In experiments on unstrained AgGaS2 (I-42d), the highest zone-centre phonon is 368.3 cm⁻¹ (E(TO) mode). Calculations on chalcopyrite AgGaS2 (under biaxial strain of -1.5% in the (110) plane) with PBEsol (remark: without LO-TO splitting) yield a highest Γ-point phonon frequency of 363 cm-1.
With r²SCAN+rVV10, we obtain for a rhombohedral BaSiF6(11-20)/SnSe(100) (Pnma) stack a work of separation of 0.267 J m⁻², a shortest distance across the interface of 3.10 Å and an interface dipole Δ of 0.103 eV.
Calculations on orthorhombic TaCoNi2 (Pmmn, orthorhombic) with r²SCAN + SOC yield a m_L(Co) with spins along the c direction of 0.073 μ_B, a m_L(Ni) with spins along the c direction of 0.019 μ_B, a Co orbital magnetic moment (spin quantization axis along b) of 0.067 μ_B and a Ni orbital magnetic moment (spin quantization axis along b) of 0.020 μ_B.
With r2SCAN, we obtain for cubic TaFe4Ni (F-43m, cubic) a Fermi-level DOS projected onto Ta 5d orbitals (per eV per Ta atom) of 0.50, a Fermi-level DOS projected onto Fe 3d orbitals (per eV per Fe atom) of 0.40 and a Fermi-level DOS projected onto Ni 3d orbitals (per eV per Ni atom) of 0.27.
With HSE06 + SOC, we obtain for conduction-band electrons in orthorhombic LuAlO3 (Pnma, orthorhombic) a thermopower S with 1e+18 carriers/cm³ at 900 K of -568 uV/K, a thermopower S with 1e+19 carriers/cm³ at 900 K of -373 uV/K, a thermopower S with 1e+20 carriers/cm³ at 900 K of -202 uV/K and a thermopower S with 1e+21 carriers/cm³ at 900 K of -115 uV/K.
With r²SCAN+rVV10, we obtain for tetragonal CdZnTe2 (P-4m2, tetragonal) an elastic shear modulus of 18 GPa and a tensile modulus of 48 GPa.
With r2SCAN, we obtain for orthorhombic CaLaPdCu (Amm2, orthorhombic) a mean atomic volume of 24.5 Å³/atom.
With r²SCAN with HSE06 band edges, we obtain for La vacancy in La2O2Se (P-3m1) a zero-phonon line for electron capture in charge state +1 of 2.20 eV, a lattice relaxation energy for electron capture by the +1 charge state of 1.10 eV, a mean energy of the phonons coupled to electron capture by a center of charge +1 of 22 meV, a lower bound on the Huang–Rhys factor S for electron capture in charge state +1 of 49.4, a classical electron capture barrier for charge state +1 of 0.27 eV and a photoluminescence peak energy for radiative recombination of a conduction-band electron with the defect in charge state +1 of 1.10 eV.
With r2SCAN, we obtain for cubic Y12Fe6Bi (Im-3, cubic) a log-log slope of magnetic moment versus volume of 0.88 and a B of 53.4 GPa.
Calculations on tetragonal CeAg2UO2Te2 (P4mm, tetragonal) with r2SCAN yield a hull distance of 79 meV per atom, an energy of cohesion of 5.05 eV per atom, a theoretical density of 8.45 g/cm^3 and a formation energy with SOC of -1.862 eV per atom.
With r2SCAN, we obtain for rock salt CeN a Ce root mean square displacement (1D RMSD) at 0 K of 0.031 Å and a N root mean square displacement (1D RMSD) at 0 K of 0.066 Å.
Calculations on RuNiGaMg (Pmmm) with HSE06 yield a lowest optical-branch frequency at the BZ center (negative for an imaginary mode) of 141.6 cm-1.